- Al2Si2Y (space group P-3m1, No. 164): DFT (PBEsol) lowest zone-center optical phonon frequency (negative if imaginary) 151.0 cm-1, linear CTE α_avg (300 K) 9.809 ppm/°C, overall Grueneisen parameter (T = 300 K) 1.304, constant-pressure heat capacity at 300 K 112.30 J/(mol K), entropy (298.15 K) 129.85 J/(mol K)
- AuInO2 (space group P63/mmc, No. 194): PBEsol, harmonic PBEsol vibrational entropy S_vib at 298 K 109.2 J/(mol K), PBEsol frequency of the softest cell-doubling mode (negative values denote imaginary modes) 18 cm-1, highest zone-centre vibrational frequency in PBEsol neglecting LO–TO splitting 654 cm-1, centroid of the PBEsol phonon density of states 285 cm-1, zero-point vibrational energy calculated with PBEsol 53.0 meV/atom, band-edge ratio f_high/f_low of the first phonon stop band (PBEsol, 1 in the absence of a gap) 1.23
- Co3LiNa2O6 (space group C2/m, No. 12): DFT (PBEsol) linear CTE α_avg (300 K) 13.39 ppm/°C, overall Grueneisen parameter (T = 300 K) 1.742, constant-pressure heat capacity at 300 K 226.9 J/(mol K), entropy (298.15 K) 179.5 J/(mol K)
- AgLaSb2 (space group P4/nmm, No. 129): PET-OMAD-S (machine-learned potential) lowest zone-center optical phonon frequency (negative if imaginary) 47.84 cm-1, linear CTE α_avg (300 K) 14.79 ppm/°C, overall Grueneisen parameter (T = 300 K) 1.831, constant-pressure heat capacity at 300 K 100.24 J/(mol K), entropy (298.15 K) 186.28 J/(mol K); vs expt.: linear thermal expansion coefficient 15 10⁻⁶/K (single crystal, 300 K, capacitive dilatometry of Bud'ko et al.)
- defect chalcopyrite zinc gallium telluride (ZnGa2Te4) (space group I-4, No. 82): PET-OMAD-S (machine-learned potential) lowest zone-center optical phonon frequency (negative if imaginary) 57.90 cm-1, linear CTE α_avg (300 K) 10.24 ppm/°C, overall Grueneisen parameter (T = 300 K) 0.745, constant-pressure heat capacity at 300 K 169.54 J/(mol K), entropy (298.15 K) 296.94 J/(mol K); vs expt.: ZnGa2Te4 (phase not stated): heat capacity 174.8 J/(mol K) (300 K, smoothed values)
- N5Ti4 (space group I4/m, No. 87): a learned potential, harmonic, at constant volume, on a structure that the potential relaxed and DFT didn't lattice specific heat Cv at 298 K (harmonic phonons, ML potential) 160.2 J/(mol K)
- zinc-blende InSb (space group F-43m): DFT (PBEsol) linear CTE α_avg (300 K) 5.142 ppm/°C, overall Grueneisen parameter (T = 300 K) 0.569, constant-pressure heat capacity at 300 K 48.50 J/(mol K), entropy (298.15 K) 88.94 J/(mol K); vs expt.: linear thermal expansion coefficient 5.04 10⁻⁶/K (300 K, handbook value), Grüneisen parameter 0.5 (298 K), heat capacity 11.673 cal/(mol K) (298 K), standard entropy 86.2 J/(mol K) (298.15 K, evaluated compilation)
- Ba2O9Ta3Ti2 (space group P4/mmm, No. 123), element: Ti: PBEsol, harmonic ratio of upper to lower edge frequency of the lowest phonon band gap (PBEsol, 1 if no gap) 1.02, zero-point vibrational energy calculated with PBEsol 58.7 meV/atom, PBEsol vibrational entropy S_vib at 298 K 347 J/(mol K), constant-volume heat capacity at 298 K (PBEsol, harmonic approximation) 322 J/(mol K), average Ti vibrational frequency (PBEsol) 282 cm-1, single-axis r.m.s. vibration amplitude of titanium at 298 K calculated with the PBEsol functional 0.058 Å
- ScPtAl (space group Pnma): PET-OMat, quasi-harmonic to first order, at constant pressure, on a structure that the potential relaxed and DFT didn't constant-pressure heat capacity at 300 K from a machine-learning potential 70.2 J/(mol K)
- Nb2O5 (niobia) (space group C2/m, No. 12): r2SCAN+rVV10, harmonic upper edge divided by lower edge of the lowest-frequency gap in the r2SCAN phonon spectrum (set to 1 without a gap) 1, E_ZPE (r2SCAN) 71.8 meV/atom, lattice vibrational entropy (r2SCAN, T = 298 K) 130.2 J/(mol K); vs expt.: Nb2O5 (α, P2/m): standard entropy 137.3 J/(mol K) (298 K)
- As2Ga2MgS4 (space group P-3m1, No. 164): r2SCAN+rVV10, harmonic, at constant volume harmonic vibrational heat capacity at 298 K calculated with r2SCAN 200.7 J/(mol K)
- CuAl2-type FeZr2: PET-OMAD-S (machine-learned potential) lowest zone-center optical phonon frequency (negative if imaginary) 95.92 cm-1, linear CTE α_avg (300 K) 7.380 ppm/°C, overall Grueneisen parameter (T = 300 K) 1.160, constant-pressure heat capacity at 300 K 72.45 J/(mol K), entropy (298.15 K) 110.55 J/(mol K)